{"formula": "chalcopyrite CuInSe2", "sg": "I-42d, tetragonal", "xc": "BLYP", "P-wave velocity [km s⁻¹]": 3.73, "speed of sound (shear) [km s⁻¹]": 2.02, "Debye temperature (Θ_D) [K]": 221, "observed": "longitudinal speed of sound = 3.77 km/s (diamond-like, literature experiment), transverse speed of sound = 1.982 km/s (polycrystal, 295 K, ultrasonic pulse-echo), Debye temperature = 221.9 K (chalcopyrite)"}
{"formula": "YAB (YAl3(BO3)4)", "sg": "R32, rhombohedral", "xc": "RPBE", "P-wave velocity [km s⁻¹]": 8.91, "speed of sound (shear) [km s⁻¹]": 4.79, "Debye temperature (Θ_D) [K]": 743, "observed": "Debye temperature = 820 K (calorimetric, approximate, from specific heat at 1.5-25 K)"}